Within r2SCAN+D3, FeB-type YNi is found to have an a-axis lattice constant of 7.122 Å, a b of 4.070 Å and a lattice constant c of 5.443 Å. When it is measured, a = 7.12 Å (single crystal, single-crystal rotation and Weissenberg X-ray photographs, on the paper's own axes).